DFT results

KNa$_2$FeO$_3$ (Pnma) / r2SCAN+U / net magnetic moment per magnetic atom with unconstrained spin directions: 0.00 Bohr magnetons
ZnV$_3$(P$_2$O$_7$)$_2$ (P2$_1$/c) / r2SCAN+U / mean atomic volume: 10.9 Å3/atom
YbIrIn$_5$ (P4/mmm) / r2SCAN / Drude plasma frequency in the a direction: 4.5 eV / ħω_p,c: 3.9 eV
LiCoO2(10-14) (R-3m) on SnF4(001) (I4/mmm) / r2SCAN+rVV10 / work per unit area to separate the interface into two free surfaces: 0.58 J m-2 / minimum distance across the interface d$_{min}$: 1.90 Å / interface dipole potential: -2.45 eV
CaMg3GeN4 (Cm), Li on Ca's site / r2SCAN with HSE06 band edges (remark: further charges may be stable) / (-/0) thermodynamic transition level above the valence band edge: 0.68 eV / (-/0) thermodynamic transition level below the conduction band edge: 1.65 eV
Ra$_2$SiSb$_4$ (I-42d), temperature: 300 / r2SCAN / lattice contribution to the thermal conductivity at 300 K, maximized over direction (Boltzmann equation, r2SCAN functional): 0.57 W/mK / average LTC at 300 K excluding isotope scattering, from r2SCAN Boltzmann transport calculations: 0.55 W/mK / four-phonon scattering fraction for heat-carrying modes at 300 K from the Boltzmann transport equation with r2SCAN: 8.3 % / r2SCAN BTE mean free path Λ$_{50}$ at 50% thermal conductivity accumulation at 300 K: 21.1 nm / BTE-calculated LTC along the a axis at 300 K using r2SCAN: 0.57 W/mK / b-axis lattice thermal conductivity at 300 K from the Boltzmann transport equation with r2SCAN: 0.57 W/mK
CsTlY$_2$S$_4$ (P-6m2) / r2SCAN+rVV10 / 3p orbital population per S atom (occupied states): 4.8 / VBM-referenced center of mass of the occupied S 3p partial DOS: -2.00 eV
V$_5$Mn$_6$Ga (Immm) / r2SCAN / max. atomic moment: 2.84 Bohr magnetons / magnetization: 0.32 T / absolute spin polarisation at the Fermi level: 37 %
BaPd$_3$Cu$_2$(10-10) (P6/mmm), terminated by Cu over 2 Pd and, on the other side, terminated by BaPd over Cu / r2SCAN / mean specific surface energy: 1.32 J m-2 / mean tensile surface stress averaged over in-plane directions: 1.0 N/m
CaYAu$_4$ (Amm2) / r2SCAN / mean net atomic charge of Ca from Bader analysis: 1.41 e / mean net atomic charge of Y from Bader analysis: 1.83 e / mean net atomic charge of Au from Bader analysis: -0.81 e
TiTa3Nb2C3 (P3m1), neutral Nb-on-Ta antisite (site 3 of 3), 36-atom cell / HSE12 / density of states within about 0.4 eV of the Fermi energy: 0.293 states/eV per atom
C7H9NO2Se (P1) / HSE06+BSE / electron–hole binding energy of the lowest direct excitonic state: 1.682 eV / lowest optically allowed excitonic transition energy: 4.119 eV / n$_{BSE}$(589 nm): 1.858
CsGa$_3$ (I-4m2) / r2SCAN / F$_{vib}$(50 K): 21 meV/atom / F$_{vib}$(100 K): 14 meV/atom / F$_{vib}$(200 K): -13 meV/atom / F$_{vib}$(298 K): -51 meV/atom / F$_{vib}$(600 K): -213 meV/atom / F$_{vib}$(1000 K): -488 meV/atom
FrLiZnS$_2$ (I-4m2) / HSE06 / calculated direct gap E$_g$^dir: 3.44 eV / calculated fundamental gap including spin–orbit effects: 3.35 eV / calculated SOC-corrected minimum direct gap: 3.35 eV
Sc$_2$CS (R-3m) / r2SCAN / elastic constant C$_{11}$: 267 GPa / elastic constant C$_{12}$: 70.7 GPa / elastic constant C$_{13}$: 63.9 GPa / elastic constant C$_{33}$: 260 GPa / elastic constant C$_{44}$: 98.5 GPa / elastic constant C$_{14}$: 8.6 GPa
KYbSiS$_4$ (P2$_1$), 600 K / r2SCAN / phononic part of the thermal conductivity: 0.57 W/mK / lattice contribution to thermal conductivity in the isotopically pure limit: 0.58 W/mK / lattice thermal conductivity at a grain size of 100 nm: 0.50 W/mK / thermal diffusivity of the lattice: 0.35 mm²/s / volumetric heat capacity at constant volume: 1.63 MJ/(m³ K) / heat-capacity-weighted anharmonic linewidth-to-frequency ratio in percent: 7.4
pentaborane (I4mm) / r2SCAN+rVV10 / d$_{NN}$(B–H): 1.18 Å
AgBi$_3$Se$_6$ (P-1) / PBEsol (remark: without LO-TO splitting) / top zone-centre optical mode: 235 cm^-1
InAlS2 (Ima2) / r2SCAN / CBM effective mass: 0.35 mₑ
Zn3(AsO4)2·8H2O (C2/m) / r2SCAN+rVV10 / √⟨u_a²⟩ of Zn at 298 K: 0.095 Å / Zn rms displacement from equilibrium along b, ⟨u_b²⟩^(1/2), at 298 K: 0.097 Å / root-mean-square displacement of zinc along the c axis at 298 K: 0.091 Å / √⟨u_a²⟩ of H at 298 K: 0.173 Å / H rms displacement from equilibrium along b, ⟨u_b²⟩^(1/2), at 298 K: 0.167 Å / root-mean-square displacement of hydrogen along the c axis at 298 K: 0.151 Å
AuCu (P-6m2) / vdW-DF2 / mean atomic volume: 17.3 Å3/atom [measured: AuCu (P4/mmm): volume = 14.39 Å³/atom (diffraction)]
Al5BN6 (P31m), +2% uniaxial strain along [0001] / r2SCAN / average strain perpendicular to the loading direction: -0.362 %
Pd2CuAl (P4/mmm) / r2SCAN / resistivity × MFP, worst axis: 22.1 ×10⁻¹⁶ Ω m²
K$_6$BaI$_8$ (Fm-3m) / HSE06 / calculated energy band gap: 5.11 eV